Calculated properties

Task: estimate the r2SCAN+U result for AgNiFeF6 (P-31c).
Answer: constant-volume specific heat (Cv, 298 K) 0.571 kJ/(kg K)

Task: estimate the r²SCAN result for Ni3AuC (Pm-3m).
Answer: free-carrier plasma frequency 3.47 eV, root-mean-square Fermi velocity 3.26 ×10⁵ m/s, electrical resistivity times electron MFP 14.4 ×10⁻¹⁶ Ω m² and transport spin polarisation 41 %

Task: estimate the r²SCAN result for Sc7S (Cmcm).
Answer: μ_0M_s 0.12 T and spin polarization at the Fermi level 15 %

Task: estimate the MACE-MPA-0 (machine-learned potential) result for Hg2Cd3S3Se2 (Imm2).
Answer: bulk modulus B 45 GPa

Task: estimate the r²SCAN result for Co3Ge (Fm-3m).
Answer: imaginary part of the interband dielectric function at 0.5 eV 6.7, imaginary part of the interband dielectric function at 0.75 eV 7.7, imaginary part of the interband dielectric function at 1 eV 13, imaginary part of the interband dielectric function at 1.25 eV 6.4, imaginary part of the interband dielectric function at 1.5 eV 16 and imaginary part of the interband dielectric function at 2 eV 30

Task: estimate the PBEsol+DMFT result for Ni4Pt4Cu (I4/mmm).
Answer: maximum long-time d-shell magnetic moment in the paramagnetic phase 0.370 Bohr magnetons, highest instantaneous on-site magnetic moment of the d electrons 1.048 Bohr magnetons and quasiparticle mass enhancement 1.790

Q: What does r²SCAN give for Lu3TaO7 (C222_1)?
A: The electron Fröhlich coupling constant is 3.45, the stabilisation energy of the electron polaron is 254 meV, the Fröhlich α (holes) is 3.72, the h⁺ polaron binding energy is 275 meV and the m_pol (holes) is 4.6 m_e.

Task: estimate the r2SCAN+rVV10 result for C6H5Br3Se (C2/c).
Answer: hole effective mass along c 0.33 m_e and hole effective mass along a* 0.49 m_e

Task: estimate the r2SCAN+U result for LiNiCo2F8 (Cmmm).
Answer: imaginary part of the interband dielectric function at 0.5 eV 0.00, imaginary part of the interband dielectric function at 0.75 eV 0.00, imaginary part of the interband dielectric function at 1 eV 0.00, imaginary part of the interband dielectric function at 1.25 eV 0.01, imaginary part of the interband dielectric function at 1.5 eV 0.09 and imaginary part of the interband dielectric function at 2 eV 0.32

Q: What does r2SCAN+rVV10 give for the cubic CoAl2O4 (100)/3R-CuCrO2 (1-102) interface?
A: The W_sep is 2.29 J m⁻², the shortest film–substrate distance is 1.77 Å and the interface dipole Δ is 1.87 eV.

Task: estimate the PET-OMat-S (machine-learned potential) result for Ti2PdNiSi4 (Pm) (remark: without LO-TO splitting).
Answer: ω_max(Γ) 395 cm^-1

Task: estimate the an optimally tuned hybrid with spin-orbit coupling result for LuYO2(O2) (Cm).
Answer: theoretical energy band gap 7.11 eV

Task: estimate the r²SCAN result for Pt4Ag3Au5 (Cm).
Answer: net spin moment 0.00 μB/atom

Task: estimate the LDA result for Mn (Fm-3m) (at 10 GPa).
Answer: volume per atom 9.8 A^3/atom
As measured, Mn (I-43m) at ambient pressure has a volume of 12.21 Å³/atom (298 K, diffraction).

Task: estimate the r2SCAN+rVV10 and HSE06 result for C13H14Cl2CoN2 (Imm2).
Answer: total (electronic + ionic) dielectric constant 3.8

Task: estimate the r2SCAN + spin-orbit coupling result for positive charge carriers (holes) in RbLiSO4 (P2_1/c) (remark: The holes are so heavy that they may hop rather than move in bands, which the calculation assumes).
Answer: Seebeck coefficient (1e+18 cm⁻³ doping, 900 K) 873 uV/K, Seebeck coefficient (1e+19 cm⁻³ doping, 900 K) 675 uV/K, Seebeck coefficient (1e+20 cm⁻³ doping, 900 K) 476 uV/K and Seebeck coefficient (1e+21 cm⁻³ doping, 900 K) 278 uV/K

Q: What does r2SCAN+rVV10 give for the (112) face of MgGeBi2 (I-42d)?
A: The γ_surf is 0.48 J m⁻².

Q: What does r²SCAN give for Ti8Rh3Pd (P4/mmm)?
A: The free-carrier plasma frequency is 3.50 eV, the root-mean-square Fermi velocity is 3.89 ×10⁵ m/s, the electrical resistivity times electron MFP is 16.0 ×10⁻¹⁶ Ω m², the ωp,min is 2.43 eV, the ωp,max is 3.93 eV and the figure of merit ρλ along the optimal transport axis is 12.7 ×10⁻¹⁶ Ω m².

Q: What does HSE03 give for BaSr2SiO5 (Fmmm) (remark: doubtful: it includes the strain energy of another functional's geometry)?
A: The excess enthalpy over a mechanical mixture of I4/mcm Ba3SiO5 and I4/mcm Sr3SiO5 is 41.92 meV atom⁻¹.

Task: estimate the r²SCAN result for W5Mo7 (C2/m).
Answer: spectral reflectance R(λ) at 450 nm 57 %, spectral reflectance R(λ) at 550 nm 57 %, spectral reflectance R(λ) at 633 nm 58 % and spectral reflectance R(λ) at 650 nm 58 %

Q: What does r²SCAN give for SrCaCuAu (Amm2)?
A: The electronic density of states at the Fermi level N(EF) is 0.59 per eV per atom.

Task: estimate the r2SCAN+rVV10 shifted to the HSE06 gap result for C12H10CoKN10 (C2/c).
Answer: zero-frequency electronic refractive index 1.67, high-frequency dielectric constant ε∞ 2.77, n at 589 nm 1.69, zero-frequency electronic birefringence Δn(0) 0.168, optical anisotropy Δn (589 nm) 0.177 and Abbe number (νd) 42

Q: What does r²SCAN give for CaLa2Mg3 (P4/mmm)?
A: The imaginary part of the interband dielectric function at 3 eV is 8.9 and the imaginary part of the interband dielectric function at 5 eV is 3.8.

Task: estimate the r²SCAN result for SrAl2(P2O7)2 (P-1) (at T = 600 K).
Answer: lattice thermal conductivity κL in the a direction 2.9 W m⁻¹ K⁻¹, LTC along the b-axis 2.8 W m⁻¹ K⁻¹ and κL along c 1.9 W m⁻¹ K⁻¹